{"formula": "monoclinic Co2Gd3Ge4", "sg": "C2/m, no. 12", "xc": "r²SCAN", "volume per atom [A^3/atom]": 19.2}
{"formula": "rhombohedral CoSr2Ge", "sg": "R3m, no. 160", "case": "ε_[0001] = +1%, uniaxial", "xc": "SG4", "volume per atom [A^3/atom]": 30.2}
{"formula": "orthorhombic BeMoWB", "sg": "Amm2, no. 38", "xc": "r²SCAN", "volume per atom [A^3/atom]": 10.8}
{"formula": "monoclinic Rh4V3Ge", "sg": "P2_1, no. 4", "xc": "r²SCAN", "volume per atom [A^3/atom]": 13.7}
{"formula": "C22H20B2F8N4", "sg": "P-1", "xc": "r2SCAN+rVV10", "volume per atom [A^3/atom]": 9.2}
{"formula": "monoclinic GaRh2Ca8", "sg": "Cm, no. 8", "xc": "r²SCAN", "volume per atom [A^3/atom]": 29.8}
{"formula": "orthorhombic Be3MgTe4", "sg": "Pmn2_1, no. 31", "xc": "r2SCAN+rVV10", "volume per atom [A^3/atom]": 24.9}
{"formula": "CaRh2O4", "sg": "Pnma", "xc": "r²SCAN", "volume per atom [A^3/atom]": 10.8, "experiment": "volume 10.48 Å³/atom (diffraction)"}
{"formula": "hexagonal NiPtCo4", "sg": "P6/mmm, no. 191", "xc": "DFT-LDA", "volume per atom [A^3/atom]": 11.1}
{"formula": "trigonal SnAu2In2", "sg": "P-3m1, no. 164", "xc": "MACE-MPA-0 (machine-learned potential)", "volume per atom [A^3/atom]": 24.7}
{"formula": "monoclinic C6Cl4S6Fe2", "sg": "C2/m, no. 12", "case": "at a pressure of 2 GPa", "xc": "BEEF-vdW", "volume per atom [A^3/atom]": 23.7}
{"formula": "ScNi4In", "sg": "F-43m", "xc": "r2SCAN+rVV10", "volume per atom [A^3/atom]": 13.2}
{"formula": "triclinic Ga5Sc18AuO36", "sg": "P-1, no. 2", "xc": "HSE", "volume per atom [A^3/atom]": 11.5}
{"formula": "half-Heusler SnPdZr", "xc": "vdW-DF3-opt2", "volume per atom [A^3/atom]": 21.3, "experiment": "volume 21.05 Å³/atom (diffraction)"}
{"formula": "Nb2CBi2", "sg": "R-3m", "xc": "r2SCAN+rVV10", "volume per atom [A^3/atom]": 20.8}
{"formula": "CaWF5", "sg": "C2/c", "xc": "r2SCAN+U", "volume per atom [A^3/atom]": 16.0}
{"formula": "tetragonal AlSr2BaO4F", "sg": "I4/mcm, no. 140", "case": "(110) plane strained biaxially by -1.6%", "xc": "HSE", "volume per atom [A^3/atom]": 14.5}
{"formula": "orthorhombic Pd2NiCoZr2Ge3", "sg": "Amm2, no. 38", "xc": "PET-OMat-S (machine-learned potential)", "volume per atom [A^3/atom]": 15.8}
{"formula": "monoclinic AlBa2SiP", "sg": "P2_1/m, no. 11", "xc": "r²SCAN", "volume per atom [A^3/atom]": 32.6}
{"formula": "hexagonal RuNiW", "sg": "P-6m2, no. 187", "xc": "r²SCAN", "volume per atom [A^3/atom]": 13.2}
{"formula": "hexagonal NiInSe2", "sg": "P-6m2, no. 187", "xc": "SOGGA", "volume per atom [A^3/atom]": 20.6}
{"formula": "tetragonal ZnBr2 (zinc(II) bromide)", "sg": "I4_1/acd, no. 142", "xc": "GGA-PBEsol", "volume per atom [A^3/atom]": 31.1, "experiment": "volume 29.42 Å³/atom (diffraction)"}
{"formula": "NbSe5", "sg": "Cmcm", "xc": "r2SCAN+D4", "volume per atom [A^3/atom]": 25.2}
{"formula": "CuZrF6·4H2O", "sg": "P21/c", "xc": "r2SCAN+rVV10", "volume per atom [A^3/atom]": 9.8}